DFT results

YAl8 (space group Pnma) by r2SCAN → energy above hull 76 meV/atom, cohesive energy 3.78 eV/atom, states at Fermi level 0.37 per eV per atom, unenhanced Sommerfeld coefficient 7.83 mJ/(mol K²), density 3.11 g/cm³
AsBrClSc2 (space group #156) by r2SCAN+rVV10 → energy above hull 2 meV/atom, cohesive energy 4.79 eV/atom, states at Fermi level 0.31 per eV per atom, unenhanced Sommerfeld coefficient 3.60 mJ/(mol K²), density 4.02 g/cm³
AlSe3Y4 (space group #65) by r2SCAN+rVV10 → energy above hull 40 meV/atom, cohesive energy 5.29 eV/atom, states at Fermi level 0.37 per eV per atom, unenhanced Sommerfeld coefficient 6.96 mJ/(mol K²), density 5.22 g/cm³
KNdTe4 (space group P4/nbm) by r2SCAN+rVV10 → vibrational entropy (50 K) 52.2 J/(mol K), vibrational entropy (100 K) 126.0 J/(mol K), vibrational entropy (200 K) 219.6 J/(mol K), vibrational entropy (298 K) 277.8 J/(mol K), vibrational entropy (600 K) 381.0 J/(mol K), vibrational entropy (1000 K) 457.2 J/(mol K)
MoO6RbTe (space group #149) by PBEsol+DMFT → electronic heat capacity coefficient γ 8.046 mJ/(mol K²)
Cu3Au-type Ni3Sn by PBEsol+DMFT → electronic heat capacity coefficient γ 9.172 mJ/(mol K²); vs lab value: Ni3Sn (P63/mmc): Sommerfeld coefficient 9 mJ/(mol K²) (from the heat capacity, on a polycrystal)
Fe2Ge2Sm (space group #139) by r2SCAN → energy above hull 0.0 meV/atom, states at Fermi level 0.36 per eV per atom, unenhanced Sommerfeld coefficient 4.25 mJ/(mol K²), density 7.88 g/cm³, net moment without 4f moments 5.31 μB per formula unit
AgCuF8Ti (space group #156) by PBEsol+DMFT → electronic heat capacity coefficient γ 40.06 mJ/(mol K²)
AuInPd2 (space group #225) by r2SCAN → energy above hull 34 meV/atom, cohesive energy 3.95 eV/atom, states at Fermi level 0.36 per eV per atom, unenhanced Sommerfeld coefficient 3.36 mJ/(mol K²), density 13.04 g/cm³, formation energy with spin-orbit coupling -0.445 eV/atom
GaO3Sr (space group #221) by r2SCAN, quasi-harmonic to first order, at constant pressure, with the electrons' part, if any → heat capacity at constant pressure at 300 K by r2SCAN 111.0 J/(mol K)
LaTeF (space group P-6m2) by PBEsol → entropy at 298.15 K 108.18 J/(mol K)
Mn7N2Sn (space group #123) by r2SCAN → energy above hull 0.0 meV/atom, cohesive energy 3.87 eV/atom, states at Fermi level 0.47 per eV per atom, unenhanced Sommerfeld coefficient 11.1 mJ/(mol K²), density 6.71 g/cm³, formation energy with spin-orbit coupling -0.322 eV/atom